Reported measurements

When Cs2SiAs2 (Ibam, 20 atoms per cell, diffraction) is measured, the unit cell volume is 701.1 Å³, or 35.06 Å³ per atom.

When La3Tl (Pm-3m, Z = 1, diffraction) is measured, the unit cell volume is 135 Å³, or 33.75 Å³ per atom.

Researchers measured Mg2TiO4 (spinel, Fd-3m, 56 atoms per cell, inverse spinel) and found that its unit cell volume is 601.2 Å³, or 10.74 Å³ per atom.

Researchers measured Li6FeCl8 (Fm-3m, Z = 4, powder, X-ray diffraction) and found that its unit cell volume is 1091 Å³, or 18.18 Å³ per atom.

When AlP (F-43m, Z = 4, 300 K) is measured, the unit cell volume is 161.9 Å³, or 20.23 Å³ per atom.

Researchers measured Bi2P4O13 (C2/c, 76 atoms per cell, diffraction) and found that its unit cell volume is 1049 Å³, or 13.81 Å³ per atom.

Researchers measured NdMg3 (Fm-3m, Z = 4, diffraction) and found that its unit cell volume is 403.7 Å³, or 25.23 Å³ per atom.

Researchers measured Zr4Pd2N (Fd-3m, 112 atoms per cell, powder, X-ray diffraction) and found that its unit cell volume is 1907 Å³, or 17.02 Å³ per atom.